First-principles data

Cr2O5P (C2/c)
functional: r²SCAN+U
largest phonon frequency in the Brillouin zone: 1173 cm^-1
ωLO,max at Γ: 1170 cm^-1
average phonon frequency ⟨ω⟩: 468 cm^-1
Debye characteristic temperature from the first moment of the phonon spectrum: 899 K
largest gap in the vibrational density of states (VDOS): 306 cm^-1
zero-point energy (ZPE): 87.1 meV atom⁻¹

Pd6MgY5 (Immm)
functional: r2SCAN meta-GGA
volume-specific absorption cross-section σ_abs/V of a small sphere in H₂O (400–700 nm): 34 μm²/μm³
volume-specific absorption cross-section σ_abs/V of a small sphere in H₂O (700–1350 nm): 5.3 μm²/μm³

HfScLaO5 (I4/mmm)
functional: r2SCAN meta-GGA
density ρ: 5.67 g/cm3
energy above the convex hull of competing phases: 140 meV atom⁻¹
cohesive energy: 7.28 eV/atom

La2LiO3H (Immm)
functional: HSE06 hybrid DFT
computed direct band gap: 3.972 eV

Ca2TeI2 (P-3m1)
functional: r²SCAN+rVV10
me* in the ab plane: 0.46 m_0
me*[001]: 0.91 m_0

galena (PbS) (Fm-3m)
functional: DFT (PBEsol)
volume: 25.7 Å³ per atom
expt.: volume = 25.91 Å³/atom (150 K, diffraction)

Zn3Ru4 (I4/mmm)
functional: r2SCAN meta-GGA
imaginary part of the interband dielectric function at 0.5 eV: 50
imaginary part of the interband dielectric function at 0.75 eV: 42
imaginary part of the interband dielectric function at 1 eV: 27
imaginary part of the interband dielectric function at 1.25 eV: 36
imaginary part of the interband dielectric function at 1.5 eV: 42
imaginary part of the interband dielectric function at 2 eV: 41

Ca2PtAuAl4 (Amm2)
functional: r2SCAN meta-GGA
bare Drude plasma energy: 4.70 eV
lowest unscreened intraband plasma energy over electric-field directions: 4.05 eV
energy of the lowest-lying plasmon: 13.79 eV
absorptance averaged over the solar spectrum in the opaque limit: 42 %
light transmittance τv of a 10 nm layer: 29 %
spectral width of the indefinite-permittivity range: 0.00 eV

MnZnP2O7 (P21/c)
functional: r²SCAN+U
specific heat at constant volume at 298 K: 0.619 J/g·K

CdLi4Ge2S7 (Cc)
functional: r²SCAN shifted to the HSE06 gap
long-wavelength limit of the optical refractive index n∞: 2.14
high-frequency dielectric constant ε∞: 4.60
index of refraction at 589 nm: 2.23
Δn (long-wavelength limit): 0.015
birefringence at 589 nm: 0.023
Vd: 18

ordered Ga0.25Al0.75N (Cm)
functional: r2SCAN meta-GGA
largest phonon frequency in the Brillouin zone: 883 cm^-1
ωLO,max at Γ: 883 cm^-1
average phonon frequency ⟨ω⟩: 503 cm^-1
Debye characteristic temperature from the first moment of the phonon spectrum: 965 K
largest gap in the vibrational density of states (VDOS): 24 cm^-1
zero-point energy (ZPE): 93.6 meV atom⁻¹

tetragonal zircon BiVO4 (I41/amd), gap: HSE06, wavelength: 193, period: 100, width: 30, height: 150
functional: r²SCAN with the gap of HSE06, with independent particles
real part of the film's complex refractive index at 193 nm: 2.77
film extinction coefficient at 193 nm: 1.14

Ga3ZnTi2 (Cmmm), -0.5% uniaxial strain along [100]
functional: DFT (PBEsol)
volume: 14.9 Å³ per atom

CuYCaS3 (Pnma)
functional: r2SCAN meta-GGA
44 component of the elastic stiffness tensor in Voigt notation: 35.4 GPa
55 component of the elastic stiffness tensor in Voigt notation: 22.6 GPa
66 component of the elastic stiffness tensor in Voigt notation: 35.3 GPa

Tm2HoDyN4 (P2/m)
functional: r2SCAN meta-GGA
volume: 14.1 Å³ per atom

ordered LaSb0.8As0.2 (I4/mmm)
functional: r²SCAN+rVV10
EFG Vzz (As): -2.90 ×10²¹ V/m²
ηQ(As): 0.00
As NQCC (absolute value): 21.8 MHz
highest nuclear quadrupole resonance frequency of arsenic: 10.9 MHz